## tetragonal Li₂SrTa₂O₇ (I4/mmm)
DFT (r2SCAN) results
bulk elastic modulus: 121 GPa

## orthorhombic Sc₄Ge₇Cl (Cmcm)
r2SCAN+rVV10 results
bulk elastic modulus: 85 GPa

## orthorhombic Sr₂HfO₄ (Pbam)
DFT (r2SCAN) results
bulk elastic modulus: 122 GPa

## monoclinic LaMo₅O₈ (P2₁/c)
DFT (r2SCAN) results
bulk elastic modulus: 209 GPa

## bütschliite K₂Ca(CO₃)₂
AM05 results
bulk elastic modulus: 40 GPa
experimental value: bulk modulus 48.8 GPa (single crystal, 298 K, single-crystal synchrotron XRD in helium to 6 GPa)

## AlRu2O6 (P42/mnm)
DFT (r2SCAN) results
bulk elastic modulus: 253 GPa

## monoclinic VFe₃Si₂ (C2/m)
DFT (r2SCAN) results
bulk elastic modulus: 231 GPa

## tetragonal Ba₂MnNbO₆ (I4/mmm)
r2SCAN+U results
bulk elastic modulus: 145 GPa

## rhombohedral YInSeS (R3m)
r2SCAN+rVV10 results
bulk elastic modulus: 36 GPa

## tetragonal Rh₂CoAl₃ (P4/mmm)
MACE-MPA-0 (machine-learned potential) results
bulk elastic modulus: 201 GPa

## trigonal NiAgAs₂ (P3̄m1)
DFT (r2SCAN) results
bulk elastic modulus: 103 GPa

## monoclinic vanadium oxyhydroxide (Pc)
r2SCAN+U results
bulk elastic modulus: 153 GPa

## trigonal RbSnSb (P3m1)
DFT-PBEsol results
bulk elastic modulus: 23 GPa

## La3GaN (Pm-3m)
r2SCAN+rVV10 results
bulk elastic modulus: 72 GPa

## tetragonal Ti₈Fe₃Ag (P4/mmm)
PET-OMat-S (machine-learned potential) results
bulk elastic modulus: 133 GPa

## hexagonal BaNi₉P₅ (P6₃/mmc)
DFT (r2SCAN) results
bulk elastic modulus: 170 GPa

## Al4GaSb4As (Imm2)
PET-MAD-S 1.6 (machine-learned potential) results
bulk elastic modulus: 54 GPa

## monoclinic LaBiO₄ (C2/c)
DFT (r2SCAN) results
bulk elastic modulus: 122 GPa

## Co2ZnAl (Fm-3m)
DFT-PBEsol results
bulk elastic modulus: 192 GPa

## rhombohedral NiPdTe₆ (R3̄)
r2SCAN+rVV10 results
bulk elastic modulus: 70 GPa

## orthorhombic Fe₃Pt₄Ga (Pmmm)
DFT (r2SCAN) results
bulk elastic modulus: 209 GPa

## tetragonal YAuZnGa₂ (I4̄m2)
DFT (r2SCAN) results
bulk elastic modulus: 99 GPa

## MnCoPtAl (F-43m)
DFT-PBEsol results
bulk elastic modulus: 203 GPa

## Y3CuGeSe7 (P63)
DFT (r2SCAN) results
bulk elastic modulus: 55 GPa

## monoclinic Li₂In₂STe₃ (C2)
MACE-MPA-0 (machine-learned potential) results
bulk elastic modulus: 28 GPa

## orthorhombic LiB₆C (Amm2)
DFT (r2SCAN) results
bulk elastic modulus: 203 GPa

## rhombohedral scandium oxybromide (R3̄m)
r2SCAN+D4 results
bulk elastic modulus: 42 GPa

## orthorhombic Y₆Ru₅Ag (Immm)
DFT (r2SCAN) results
bulk elastic modulus: 110 GPa

## orthorhombic Ho₃Ir₂Ge₃ (Cmcm)
DFT (r2SCAN) results
bulk elastic modulus: 121 GPa

## triclinic ScMg₃W₆Si₈ (P1)
DFT (r2SCAN) results
bulk elastic modulus: 178 GPa

## CdHgC4N4Se3S (P1)
DFT-PBEsol results
bulk elastic modulus: 5 GPa

## triclinic C₃H₁₁NO₇P₂Zn (P1̄)
r2SCAN+rVV10 results
bulk elastic modulus: 31 GPa